Simulation summary

a-Ta₂O₅-ZrO₂-TiO₂ (molar ratio 47.1:29.4:23.5) was studied in DFT-r2SCAN (remark: a learned potential made the glass), where its static dielectric constant ε_0 equals 21.668. Within a thermal average over PBEsol's bands (fitted to HSE06's), cubic PdO₂ (No. 227) (carriers: electrons) is found to have an electron conductivity effective mass (HSE06) of 1.106 m_e. rhombohedral Mg₂BN₂Br (No. 166) was studied in DFT-HSE06, where its calculated band gap equals 4.0 eV. Within DFT-r2SCAN, tetragonal La₆CoIrIn₂ (No. 139) is found to have a minimum lanthanum–cobalt bond distance d_min of 2.54 Å, a minimum lanthanum–iridium bond distance d_min of 2.77 Å and a minimum lanthanum–indium bond distance d_min of 3.78 Å. Within r2SCAN+rVV10, rhombohedral (O₂)PtF₆ (No. 148) is found to have a density of 4.71 g/cc. Within DFT-r2SCAN, ScCoCuSi2 (I-4m2) is found to have a L* (CIELAB colour) of 73, a CIELAB a* (+ red, − green) of 6, a CIE 1976 b* coordinate of 2 and a C* (CIELAB color) of 7. monoclinic K₄W₂O₆S₂·3H₂O (No. 15) was studied in r2SCAN shifted to the HSE06 gap, where its refractive index n for 589 nm light polarised normal to (001) equals 1.72, its index of refraction along a at a wavelength of 589 nm equals 1.79 and its real part of the refractive index for E ∥ b at 589 nm equals 1.81. Within DFT-PBEsol, the (210) surface of cubic Nb₆AlSn (No. 200) is found to have an E_vac − E_F of 4.2 eV. N-type carriers in molybdomenite (PbSeO₃) was studied in HSE06 + SOC, where its thermopower at room temperature for a doping level of 1e+18 cm⁻³ equals -448 μV/K, its thermopower at room temperature for a doping level of 1e+19 cm⁻³ equals -255 μV/K, its thermopower at room temperature for a doping level of 1e+20 cm⁻³ equals -94 μV/K and its thermopower at room temperature for a doping level of 1e+21 cm⁻³ equals -33 μV/K. Within r2SCAN+rVV10, BaTe₂(100) [I4/mcm] grown on CdSe(10-10) [P6₃mc] is found to have a work of separation of 0.837 J m-2, a shortest distance across the interface of 2.79 Å and an interface dipole of -0.302 eV. Within DFT-r2SCAN, trigonal K₃Li(SeO₃)₂ (No. 164) is found to have an E_above_hull of 40 meV/atom, an atomization energy per atom of 3.77 eV per atom and a density of 3.15 g/cc. Within r2SCAN+rVV10, SrRuO₃(010) [Pnma] grown on TiAl(110) [P4/mmm] is found to have a work of separation of 5.40 J m-2, a shortest distance across the interface of 1.80 Å and a work function of SrRuO₃ minus that of TiAl of 0.717 eV. Within DFT-r2SCAN, tetragonal ThGeO₄ (No. 88) is found to have a cell volume per atom of 13 Å³/atom. Experimentally, ThGeO4 (I41/amd) has a volume of 14.24 Å³/atom (diffraction). orthorhombic Ca₅Zr₃F₂₂ (No. 18) was studied in r2SCAN + SOC, where its spin splitting ΔE_VB equals 0.00 meV and its SOC-induced conduction-band spin splitting equals 2 meV. Within DFT-r2SCAN, tetragonal Ti₂MoCu (No. 123) is found to have a stiffness coefficient c11 of 235 GPa, a stiffness coefficient c12 of 139 GPa, a stiffness coefficient c13 of 99.9 GPa, a stiffness coefficient c33 of 223 GPa, a stiffness coefficient c44 of 28.0 GPa and a stiffness coefficient c66 of 38.2 GPa. Within DFT-r2SCAN, tetragonal V₄WFe (No. 123) is found to have a plasma energy of 4.63 eV, a root-mean-square Fermi velocity of 3.97 ×10⁵ m/s, a ρ_0λ product of 10.1 ×10⁻¹⁶ Ω m², a lowest Drude plasma frequency of 2.98 eV, a highest plasma frequency ω_p in any direction of 5.27 eV and a ρλ product along the best axis of 7.76 ×10⁻¹⁶ Ω m².